DFT (r2SCAN) predicts that KZn4As3 (R-3m) has an atomic volume of 21.8 Å3/atom.
DFT (r2SCAN) gives zeta-Nb$_2$O$_5$ an atomic volume of 12.1 Å3/atom. When Nb2O5 (C2/c) is measured, the volume is 11.91 Å³/atom (diffraction).
DFT (r2SCAN) gives orthorhombic Sc$_8$Co$_2$In (Imm2) an atomic volume of 20.9 Å3/atom.
DFT (r2SCAN) predicts that orthorhombic MgZrPt (Pnma) has an atomic volume of 19.1 Å3/atom.
DFT (r2SCAN) gives VMnFe6 (Pm-3) an atomic volume of 12.2 Å3/atom.
DFT-PBEsol gives NbMo (Pm-3m) an atomic volume of 16.3 Å3/atom.
PET-OMat-S (machine-learned potential) gives Pt4Ru5 (I4/mmm) an atomic volume of 14.6 Å3/atom.
DFT-PBEsol predicts that rhombohedral BaBi$_2$HfO$_6$ (R3) has an atomic volume of 16.1 Å3/atom.
r²SCAN+D3(BJ) predicts that Zn2SiGeSe6 (R3) (+1.5% uniaxial strain along [0001]) has an atomic volume of 22.1 Å3/atom.
r²SCAN+rVV10 gives monoclinic SrAl$_2$Cl$_8$ (P2/c) an atomic volume of 27.2 Å3/atom.
B3PW91 gives zincblende CdSe an atomic volume of 29.2 Å3/atom. In the lab, CdSe (P63mc) shows a volume of 28.05 Å³/atom (diffraction).
hybrid DFT (HSE06) gives PbTiO3 (Fd-3m) an atomic volume of 13.3 Å3/atom. In experiments on PbTiO3 (P4mm), the volume is 12.63 Å³/atom (diffraction).